Simulation summary

With r²SCAN+rVV10, we obtain for IrTbSe3 (Pnma) a ΔEf of -1.24 eV atom⁻¹.

With r2SCAN, we obtain for magnetoplumbite-type Ga12PbO19 a ΔEf of -2.03 eV atom⁻¹.

Calculations on Al4In2N3As3 (P3m1) with PBEsol yield a ΔEf of -0.29 eV atom⁻¹.

Calculations on Co2MgCl6 (C2/m) with r²SCAN+U+rVV10 yield a ΔEf of -1.35 eV atom⁻¹.

Calculations on Ru2CoS6 (Pca21) with r²SCAN+rVV10 yield a ΔEf of -0.66 eV atom⁻¹.

With rev-vdW-DF2, we obtain for Ti3NbSe3Te5 (P3m1) a ΔEf of -0.72 eV atom⁻¹.

Calculations on In3ZnRh4V4 (I4mm) with PET-MAD-S 1.6 (machine-learned potential) yield a ΔEf of -0.35 eV atom⁻¹.

With r2SCAN, we obtain for Re3TaB2 (Fmm2) a ΔEf of -0.36 eV atom⁻¹.

With r2SCAN, we obtain for CrBa4GeS8 (Pmc21) a ΔEf of -1.73 eV atom⁻¹.

Calculations on ordered GaTa0.5Nb0.5O4 (Cm) with LDA (remark: doubtful: it includes the strain energy of another functional's geometry) yield a ΔEf of -2.73 eV atom⁻¹.

With r2SCAN, we obtain for Ga6Ca2Sr (P6/mmm) a ΔEf of -0.58 eV atom⁻¹.

With r2SCAN, we obtain for BaGeAs2O8 (C2/m) a ΔEf of -1.89 eV atom⁻¹.

With r2SCAN, we obtain for PdLuLiSi (F-43m) a ΔEf of -0.73 eV atom⁻¹.

With r2SCAN, we obtain for Sn8MnPb7Te16 (Cm) a ΔEf of -0.37 eV atom⁻¹.

With r2SCAN, we obtain for CuPtHf4 (Cmmm) a ΔEf of -0.48 eV atom⁻¹.

Calculations on Cu3Au-type Cu3Pt with LDA yield a ΔEf of -0.13 eV atom⁻¹. Experimentally, it has a formation enthalpy of -43.19 kJ/mol (powder, direct synthesis calorimetry).